Computed values

Calculations on pyrite-type MgTe2 with r2SCAN+rVV10 yield a formation enthalpy of -0.72 eV atom⁻¹.

With r2SCAN, we obtain for NbTc3 (space group P63/mmc) a formation enthalpy of 0.10 eV atom⁻¹.

Calculations on Mn3VF8 (space group P-31m, No. 162) with r2SCAN+U yield a formation enthalpy of -2.93 eV atom⁻¹.

With r2SCAN, we obtain for HgZn (space group P2_13, No. 198) a formation enthalpy of 0.16 eV atom⁻¹.

With r2SCAN+U+rVV10, we obtain for MnNbI6 (space group P312, No. 149) a formation enthalpy of -0.65 eV atom⁻¹.

With HSEsol, we obtain for BaAl2Te4 (space group I422, No. 97) a formation enthalpy of -1.05 eV atom⁻¹.

With PBE, we obtain for MoBeB4 (space group P6/mmm) a formation enthalpy of -0.10 eV atom⁻¹.

Calculations on TiTaIr2 (space group P4/mmm, No. 123) with PBEsol yield a formation enthalpy of -0.72 eV atom⁻¹.

Calculations on In2(CH3)4(B12H12) (space group P-1, No. 2) with r2SCAN+rVV10 yield a formation enthalpy of -0.16 eV atom⁻¹.

Calculations on Sc4N3S (space group R-3m, No. 166) with r2SCAN yield a formation enthalpy of -2.14 eV atom⁻¹.

Calculations on Ta4Ir2B11 (space group P-3m1, No. 164) (spin-restricted) with PBE yield a formation enthalpy of -0.47 eV atom⁻¹.

With SevenNet-l3i5 (machine-learned potential), we obtain for VMoC (space group R3m, No. 160) a formation enthalpy of -0.26 eV atom⁻¹.

Calculations on Li2BaI4 (space group P4/nbm, No. 125) with r2SCAN+rVV10 yield a formation enthalpy of -1.66 eV atom⁻¹.

Calculations on CuMnF6 (space group Imma) with r2SCAN yield a formation enthalpy of -2.31 eV atom⁻¹.

Calculations on KCaP (space group P6_3/mmc, No. 194) with r2SCAN yield a formation enthalpy of -0.86 eV atom⁻¹.

With r2SCAN, we obtain for Cr3GaN (space group P-4m2) a formation enthalpy of -0.35 eV atom⁻¹.

Experiment gives ZnTe (F-43m) a formation enthalpy of -119.2 kJ/mol (experimental value from handbooks). Calculations on wurtzite ZnTe (space group P6_3mc, No. 186) with LDA yield a formation enthalpy of -0.37 eV atom⁻¹.

With r2SCAN, we obtain for Ti4VTe4 (space group I4/m, No. 87) a formation enthalpy of -0.73 eV atom⁻¹.

Calculations on Ho4Ni3Bi4 (space group P-43m) with PBE yield a formation enthalpy of -0.69 eV atom⁻¹.

With r2SCAN+rVV10, we obtain for Sc3AuHg2N2 (space group P-3m1, No. 164) a formation enthalpy of -1.23 eV atom⁻¹.

Calculations on Eu3(PO4)2 (space group R-3m, No. 166) with r2SCAN+rVV10 yield a formation enthalpy of -3.15 eV atom⁻¹.

With PET-OMAD-S (machine-learned potential), we obtain for MgHfN2 (space group I-42d) a formation enthalpy of -1.38 eV atom⁻¹.

With r2SCAN, we obtain for NaFeF4 (space group P2_1/c, No. 14) a formation enthalpy of -2.77 eV atom⁻¹.

Calculations on CsV2O5 (space group P4/nmm, No. 129) with r2SCAN+U yield a formation enthalpy of -2.46 eV atom⁻¹.